K2SbClF6 in P1
functional: HSE06
theoretical E_gap: 3.78 eV

C16H14BaO8 in C2/c
functional: HSE06
theoretical E_gap: 4.19 eV

WO3 in P4/nmm
functional: HSE12
theoretical E_gap: 2.11 eV
observed: WO3 (phase not stated): band gap 2.8 eV (indirect, approximate)

GaAlBP3 in Imm2
functional: HSE06
theoretical E_gap: 1.57 eV

Sr2Sb2O7 in C2/m
functional: sX-LDA
theoretical E_gap: 4.01 eV
observed: Sr2Sb2O7 (weberite, Imma): band gap 4.0 eV

BaIn2Te2Se2 in C2
functional: DD-PBE0
theoretical E_gap: 2.42 eV

Si2GeP4 in Imma
functional: HSE06
theoretical E_gap: 0.00 eV

ordered Ga0.8Al0.2N in R3m
functional: HSE06
theoretical E_gap: 3.33 eV
observed: Ga0.8Al0.2N (alloy, P63mc): band gap 3.81 eV (film, photoluminescence peak)

KPbO2 in P-1
functional: r2SCAN
theoretical E_gap: 1.89 eV

ordered Mg0.125Cd0.875O in P3m1
functional: r2SCANh
theoretical E_gap: 1.22 eV

Cr4Al11 in P-1, +3.6% uniaxial strain along [100]
functional: r2SCAN
theoretical E_gap: 0.00 eV

RuCoPt2Al6 in P3m1
functional: AM05
theoretical E_gap: 0.00 eV

LuAgPb in P-62m
functional: HSE06
theoretical E_gap: 0.00 eV

ordered Mg0.5Hg0.5S in R-3m, at 6 GPa
functional: vdW-DF-C09
theoretical E_gap: 0.95 eV

Y8SiSe3S3 in R-3m
functional: HSE06
theoretical E_gap: 0.00 eV

Zn2PaBr8 in C2/m
functional: HSE06
theoretical E_gap: 3.26 eV